## wurtzite-stannite Ag₂HgSe₄Sn, +1% uniaxial strain along [001]
DFT-r2SCAN results
cell length a: 8.448 Å
b-axis lattice constant: 7.468 Å
c: 7.174 Å
crystal density: 6.244 g/cm3
mean nearest-neighbour (NN) spacing: 2.590 Å
shortest Hg–neighbor distance in the first coordination shell: 2.657 Å
expt.: Ag2HgSe4Sn (Pmn21): a = 8.461, b = 7.34, c = 6.99 Å (diffraction, on the paper's own axes); unstrained Ag2HgSe4Sn (orthorhombic, Pmn21): density 6.523 g/cm³ (calculated from X-ray cell)

## cubic EuH₆IrLi in F-43m
DFT-r2SCAN results
rate of change of the band gap with pressure: -11.8 meV/GPa
computed change in band gap per unit volumetric strain: 0.53 eV
computed hydrostatic deformation potential of the lowest direct gap (dE/d ln V): 0.53 eV
d ln M/d ln V: 0.01
K: 45.3 GPa

## cubic Al₃Fe₂Si in Fd-3m
DFT-r2SCAN results
crystal density: 4.76 g/cm3
decomposition energy ΔEd (compound minus competing phases): 9 meV per atom
cohesive energy of the solid: 4.39 eV/atom
total DOS at the Fermi energy: 0.31 per eV per atom

## tetragonal La₃Zn₂ in I4/mmm
DFT-r2SCAN results
mean atoms-in-molecules (AIM) charge on La: 0.81 e
mean atoms-in-molecules (AIM) charge on Zn: -1.22 e

## Pnnm RuSb2(110) on Fm-3m CaF2(110), fit 3
r2SCAN+rVV10 with HSE06 band edges results
ΔEv (RuSb₂ relative to CaF₂): 4.92 eV
ΔEc (RuSb₂ relative to CaF₂): -4.05 eV

## tetragonal Au₂Si₂Sr in I4/mmm, on the lattice of SrCu2Si2
DFT-r2SCAN results
mean nearest-neighbour (NN) spacing: 2.525 Å
average nearest-neighbor distance at the 4-coordinate Au site: 2.486 Å

## rhombohedral B₆GdNi₁₂ in R-3m
DFT-r2SCAN results
shortest Ni–B distance: 2.02 Å
shortest Gd–Ni distance: 3.05 Å

## SrO-SiO₂-MgO glass (molar ratio 50:42:8)
DFT-r2SCAN results
remark: a learned potential made the glass
computed band gap including tail states: 4.269 eV

## orthorhombic K₃S₄Sb
r2SCAN+rVV10 and r2SCAN results
maximum longitudinal piezoelectric stress coefficient: 0.45 C/m²
absolute value of the hydrostatic piezoelectric modulus dh: 1.8 pC/N
maximum thickness-mode electromechanical coupling coefficient k_t²: 11.3 %

## Se₅₅Sb₃₄Ge₁₁ glass
DFT-r2SCAN results
remark: a learned potential made the glass
ε(0): 21.743

## orthorhombic CaGa₂S₂Se₂ in Cccm
DFT-HSE06 results
ΔHf: -1.19 eV/atom

## rhombohedral C₃Nb₃Zr in R3m
DFT-HSE06 results
DOS near EF (about ±0.2 eV): 0.425 states/eV per atom